Computed values

Formula & Space group & Theory & ΔE$_{f}$ [eV/atom] & lab value \\
\hline
Ta3Pd7Au2 & I4/mmm & r²SCAN & -0.39 & - \\
Li$_{5}$AgO$_{4}$ & C2/m & PBEsol+D3 & -1.53 & - \\
TmAu$_{3}$ & Pmmn & PBE0 & -0.74 & - \\
K$_{2}$TlCl$_{3}$ & Immm & LDA & -1.82 & - \\
C$_{10}$H$_{13}$Cl$_{3}$CoN$_{4}$ & Cc & r2SCAN+rVV10 & -0.26 & - \\
K$_{2}$TaSbO$_{6}$ & Fm$\bar{3}$m & r²SCAN & -2.34 & - \\
Nb$_{3}$V$_{2}$Ru & Cmmm & r²SCAN & -0.17 & - \\
Ca$_{2}$CuZn$_{2}$P$_{3}$ & P6$_{3}$/mmc & r²SCAN & -0.91 & - \\
BaSrHf2O6 & Pmn21 & r²SCAN & -3.64 & - \\
CaSc$_{2}$Cu$_{3}$ & P4/mmm & r²SCAN & -0.18 & - \\
zinc-blende aluminium antimonide & - & r2SCANh & -0.31 & formation enthalpy = -50.4 kJ/mol \\
Zr$_{2}$GaC MAX phase & - & WC & -0.82 & - \\
HfZnSi2 & C2/m & r²SCAN & -0.40 & - \\
ordered Cs$_{0.5}$Rb$_{1.5}$Te$_{0.25}$Se$_{0.75}$ & Fmm2 & PBEsol & -1.04 & - \\
ZrTeSe$_{4}$ & P2/m & r2SCAN+D3(BJ) & -0.77 & - \\
ordered Y$_{3}$Sc$_{0.5}$Ga$_{0.5}$N$_{4}$ & P2/m & revTPSS & -1.56 & - \\